DFT results

## ReFe₆Ge₆ [P6/mmm]
r2SCAN results
D_calc: 9.027 g/cm^3
average nearest-neighbor distance: 2.513 Å
a: 4.982 Å
c lattice constant: 8.191 Å
Re-site bond length averaged over the 20 nearest neighbours: 3.055 Å

## Mg₂Si₂SbP₃ [C2], temperature: 300, grain: 20, mass of: Sb, mass: 74.9
Boltzmann equation in r²SCAN, with Sb's mass set to 74.9 results
orientationally averaged lattice thermal conductivity κ_lat with boundary scattering in 20 nm grains and the mass of one element changed (r²SCAN-BTE, T = 300 K): 3.64 W m⁻¹ K⁻¹

## In (001) grown on WP₂ (010)
r²SCAN+rVV10 results
W_sep: 1.42 J/m^2
minimum atom–atom distance between film and substrate: 2.77 Å
V_CPD: -1.14 eV

## La₂Rh₄GaSb₃ [P-4m2]
r2SCAN results
saturation magnetization: 0.039 T
spin polarization P at the Fermi energy: 21 %

## Ti₃NbAu₂C₂ [P3m1]
derived from r²SCAN and from the RPA on formation and cohesion (on r²SCAN's orbitals) results
shift in formation energy E_f on going from DFT to RPA: 0.064 eV per atom

## MoSTe on GeBi2Te4
r²SCAN+rVV10 results
remark: unreliable, as it has next to no gap
adhesion energy: 16.1 meV/Å^2
interlayer distance: 3.79 Å
interface dipole: -0.0977 eV

## Y₂ScAg₃ [P4/mmm]
r2SCAN results
Fermi-level density of states: 0.60 per eV per atom

## sodium trisilicate [P2₁/c]
r2SCAN results
bulk-to-shear modulus ratio: 1.85
longitudinal sound velocity: 6.25 km s⁻¹
v_t: 3.50 km s⁻¹
average elastic wave velocity v_m: 3.90 km s⁻¹
θ_Debye: 488 K
minimum lattice contribution to the thermal conductivity: 1.3 W m⁻¹ K⁻¹

## TiIrFeGe [I-4m2]
PBEsol results
remark: without LO-TO splitting
highest phonon wavenumber at q = 0 (without LO–TO splitting): 276 1/cm

## KH₂PO₃S [Cm]
HSE06+D3 results
V/N: 13.9 Å^3/atom
experiment: volume 14.40 Å³/atom (293 K, diffraction)

## Mg₂HfO₄ [C2/m], dysprosium at the magnesium position, in the growth that favours it most
r²SCAN with HSE06 band edges results
remark: further charges may be stable
defect formation energy at the valence band maximum (q = +1): -3.15 eV
defect formation energy at the valence band maximum (q = 0): 1.49 eV
defect formation energy at the valence band maximum (q = -1): 7.50 eV

## Ba₂HfS₄ (001) grown on Sc₂O₃ (100)
r²SCAN+rVV10 results
W_sep: 1.08 J/m^2
minimum atom–atom distance between film and substrate: 2.55 Å
interface dipole: 0.51 eV

## Ba₂CaPt₂ [P4/mbm]
r2SCAN results
σ_abs/V for a small spherical nanoparticle in water at λ = 400–700 nm: 15 μm²/μm³
σ_abs/V for a small spherical nanoparticle in water at λ = 700–1350 nm: 8.4 μm²/μm³

## EuPdSb [Pnma], 121Sb Mössbauer spectrum
r2SCAN results
chemical isomer shift of antimony with respect to InSb: 1.46 mm/s
quadrupole coupling eQV_zz at the Sb site: -4.03 mm/s
V_zz(Sb): 9.18 ×10²¹ V/m²
asymmetry parameter of the electric field gradient at Sb: 0.37

## C₂₀H₁₈Cr [P2₁/c]
r²SCAN+rVV10 results
V_zz(Cr): -4.43 ×10²¹ V/m²
asymmetry parameter of the electric field gradient at Cr: 0.39
Cr NQCC (absolute value): 16.1 MHz
highest-frequency Cr NQR line: 8.24 MHz

## Y₃Si₅ [Fdd2]
r2SCAN results
TCR at room temperature: 0.39 % per K
resistivity ρ at T = 77 K: 9.0 μΩ·cm
300 K resistivity of a 8 nm line along the most conductive of the three axes: 69 μΩ·cm
current-weighted average electron MFP ⟨ℓ⟩ at room temperature: 4.0 nm
τ_Drude (300 K): 9.8 fs
carrier thermal conductivity at room temperature according to the Wiedemann–Franz law: 9.6 W m⁻¹ K⁻¹

## Hf3ZrC2Te2 [P3m1]
r2SCAN results
elastic stiffness C11: 269 GPa
elastic stiffness C12: 77.7 GPa
elastic stiffness C13: 88.3 GPa
elastic stiffness C33: 290 GPa
elastic stiffness C44: 113 GPa
elastic stiffness C14: -0.2 GPa

## (101)-oriented BaMnAsF surface [P4/nmm], terminated by As over MnF
r2SCAN results
local magnetic moment of the topmost Mn atoms: 4.00 μB

## NaBaMoF6 [P312]
r²SCAN+U results
Ba NQCC (absolute value): 24.6 MHz
highest-frequency Ba NQR line: 12.3 MHz
V_zz(Mo): 0.70 ×10²¹ V/m²
asymmetry parameter of the electric field gradient at Mo: 0.00
Mo NQCC (absolute value): 0.372 MHz
highest-frequency Mo NQR line: 0.111 MHz

## (20-1)-oriented La₃Co₂Ga₃ surface [C2/m], terminated by La over LaGa and, on the other side, terminated by LaGa over Co
r2SCAN results
average surface energy: 0.98 J/m^2
mean direction-averaged surface stress (tensile positive): 0.6 N/m

## Hf₂Zr₈MnSb₅ [I422]
r2SCAN results
net spin moment: 0.00 μB/atom

## CoNi₂Zn₄ [I4/mmm]
r2SCAN results
Ni NQCC (absolute value): 2.94 MHz
highest-frequency Ni NQR line: 1.51 MHz
V_zz(Zn): 6.83 ×10²¹ V/m²
asymmetry parameter of the electric field gradient at Zn: 0.21
Zn NQCC (absolute value): 20.2 MHz
highest-frequency Zn NQR line: 5.99 MHz

## SiSe2F5 [C2/m]
r²SCAN+rVV10 results
bulk modulus: 40 GPa

## HgZn₂Se₃ [Cc], zinc interstitial, in the growth that favours it most
r²SCAN+rVV10 with HSE06 band edges results
remark: further charges may be stable
defect formation energy at the valence band maximum (q = +2): 0.08 eV
defect formation energy at the valence band maximum (q = +1): 1.49 eV
defect formation energy at the valence band maximum (q = 0): 2.92 eV

## Ba₃Si₅ [Cmcm]
r2SCAN results
plasma frequency ω_p: 2.17 eV
v_F,rms: 3.37 ×10⁵ m/s
figure of merit ρ_0λ: 37.1 ×10⁻¹⁶ Ω m²
lowest plasma frequency ω_p: 1.99 eV
maximum plasma energy ħω_p: 2.35 eV
ρ_0λ along the best axis: 32.5 ×10⁻¹⁶ Ω m²

## rock-salt strontium oxide, +1.5% uniaxial strain along [001]
PBEsol results
minimum optical phonon frequency ω_min at the Γ point (imaginary modes negative): 167.5 1/cm

## La2Pd3PtSi4 [P-4m2]
r2SCAN results
DOS at E_F with SOC: 0.50 per eV per atom

## InSiTe₃ [P-31m], fluorine at the tellurium position, in the growth that favours it most
r²SCAN+rVV10 with HSE06 band edges results
remark: further charges may be stable
formation energy for E_F in the middle of the band gap: 0.82 eV

## AuSnSe₂ [R-3m]
r2SCAN results
real part of the relative permittivity at 633 nm: 4.3
imaginary dielectric function ε_2(633 nm): 14

## Ca2MoO4 [Pbca]
r²SCAN+U results
distance to the convex hull: 22 meV/atom
D_calc: 4.31 g/cm^3

## Y₃Pt₂ [P4/mbm]
r2SCAN results
lightness in the CIE L*a*b* color space: 78
color coordinate a*: 1
b*: 9
chroma C*: 9

## CaLa₂IrO₆ [P2₁/c]
r2SCAN results
saturation magnetization: 0.085 T